| Crystal | Symmetry | System | Theory | Remark | Result | experiment |
|---|---|---|---|---|---|---|
| tetragonal PbTiO3 | P4mm | at 4 GPa | GGA-PBEsol | doubtful | lattice constant c 4.001 Å; density ρ 8.374 g/cm³; volume change -4.498 % | PbTiO3 (P4mm) at ambient pressure: density 7.9 g/cm³ (single crystal); PbTiO3 (tetragonal, P4mm) at ambient pressure: a = 3.904, c = 4.151 Å |
| AlB2-type MgB2 | P6/mmm, #191 | ε_[11-20] = -1.5%, uniaxial | GGA-PBEsol | - | lattice constant c 3.511 Å; density ρ 2.710 g/cm³; nearest-neighbor distance averaged over all atoms 1.995 Å; shortest bond length from B to its first coordination sphere 1.755 Å; maximum first-shell bond length around boron 1.760 Å; average Poisson strain 0.211 % | unstrained MgB2 (AlB2 type, P6/mmm): a = 3.083, c = 3.521 Å, density 2.633 g/cm³ (powder, calculated from lattice constants, X-ray) |
| tetragonal BaO2 | I4/mmm, #139 | (001) biaxial strain, ε = +2.4% | GGA-PBEsol | doubtful | lattice constant c 6.674 Å; shortest bond length from Ba to its first coordination sphere 2.599 Å | unstrained BaO2 (I4/mmm): a = 3.802, c = 6.779 Å (diffraction) |
| ordered V5Sn1.5Si1.5 | P-62m, #189 | (10-10) biaxial strain, ε = -3.6% | r²SCAN | - | lattice constant c 4.845 Å; density ρ 6.830 g/cm³; nearest-neighbor distance averaged over all atoms 2.449 Å; shortest bond length from Sn to its first coordination sphere 2.567 Å; maximum first-shell bond length around tin 2.990 Å; strain along the (10-10) plane normal 3.862 % | - |
| layered perovskite Sr2MoO4 | - | (100) biaxial strain, ε = +1.6% | GGA-PBEsol | - | lattice constant c 13.01 Å; density ρ 5.645 g/cm³; nearest-neighbor distance averaged over all atoms 2.135 Å; shortest bond length from O to its first coordination sphere 1.924 Å; maximum first-shell bond length around oxygen 2.116 Å; strain along the (100) plane normal -0.706 % | unstrained Sr2MoO4 (I4/mmm): a = 3.918, c = 12.854 Å (powder X-ray diffraction) |
| Sc2AlN3 | P-3m1, #164 | (10-10) biaxial strain, ε = +1% | GGA-PBEsol | - | lattice constant c 7.560 Å; density ρ 4.234 g/cm³; nearest-neighbor distance averaged over all atoms 2.147 Å; shortest bond length from Sc to its first coordination sphere 2.206 Å; maximum first-shell bond length around scandium 2.224 Å; strain along the (10-10) plane normal -0.518 % | - |
| ordered Ge0.5Si0.5C | R3m, #160 | (11-20) biaxial strain, ε = -2.4% | GGA-PBEsol | - | lattice constant c 15.76 Å; density ρ 4.673 g/cm³; nearest-neighbor distance averaged over all atoms 1.737 Å; shortest bond length from C to its first coordination sphere 1.562 Å; maximum first-shell bond length around carbon 1.562 Å; strain along the (11-20) plane normal 0.790 % | - |
| NaAsCO | R3m, #160 | - | GGA-PBEsol | doubtful | lattice constant c 16.11 Å | - |
| defect chalcopyrite CdGa2S4 | - | - | GGA-PBEsol | doubtful | lattice constant c 10.18 Å; average distance from Ga to its 4 nearest neighbors 2.285 Å | a = 5.577, c = 10.08 Å (defect chalcopyrite, 298 K) |
| BaAlSiH | Cm | - | GGA-PBEsol | - | lattice constant c 5.071 Å; density ρ 3.955 g/cm³; mean nearest-neighbour (NN) separation for aluminum 1.747 Å | - |
| HfSiC2 | P-4m2, #115 | ε_[100] = -2%, uniaxial | GGA-PBEsol | - | lattice constant c 4.838 Å; density ρ 7.487 g/cm³; nearest-neighbor distance averaged over all atoms 1.978 Å; shortest bond length from C to its first coordination sphere 1.921 Å; maximum first-shell bond length around carbon 2.134 Å; average Poisson strain 0.465 % | - |
| CdCl2 | P-4m2 | - | PBE+D3(BJ) | doubtful | lattice constant c 5.245 Å | - |
| ZrSiO4 | P-3m1 | - | GGA-PBE | doubtful | lattice constant c 10.27 Å; average of the 4 shortest interatomic distances from the Zr site 1.925 Å | - |
| hcp Cd | P63/mmc, #194 | (10-10) biaxial strain, ε = +1.5% | GGA-PBEsol | - | lattice constant c 5.567 Å; density ρ 8.744 g/cm³; nearest-neighbor distance averaged over all atoms 2.959 Å; shortest bond length from Cd to its first coordination sphere 2.959 Å; maximum first-shell bond length around cadmium 3.281 Å; strain along the (10-10) plane normal -0.771 % | unstrained Cd (distorted hexagonal, P63/mmc): density 8.65 g/cm³; unstrained Cd (hcp, P63/mmc): a = 2.98, c = 5.62 Å (298 K) |
| BaAu2 | P6/mmm, #191 | (10-10) biaxial strain, ε = +0.5% | GGA-PBEsol | - | lattice constant c 4.149 Å; density ρ 10.77 g/cm³; nearest-neighbor distance averaged over all atoms 2.982 Å; shortest bond length from Au to its first coordination sphere 2.757 Å; maximum first-shell bond length around gold 2.758 Å; strain along the (10-10) plane normal -0.535 % | unstrained BaAu2 (P6/mmm): a = 4.804, c = 4.119 Å (diffraction) |
| α-AlH3 | - | - | GGA-PBEsol | - | lattice constant c 11.74 Å; density ρ 1.581 g/cm³; nearest-neighbor distance averaged over all atoms 1.722 Å; shortest bond length from Al to its first coordination sphere 1.722 Å; maximum first-shell bond length around aluminum 1.722 Å | a = 4.449, c = 11.804 Å (powder), density 1.48 g/cm³ |
| ZnBr2 | R-3m, #166 | - | r2SCAN+D3(BJ) | doubtful | lattice constant c 18.62 Å | a = 3.92, c = 18.73 Å (CdCl2 type) |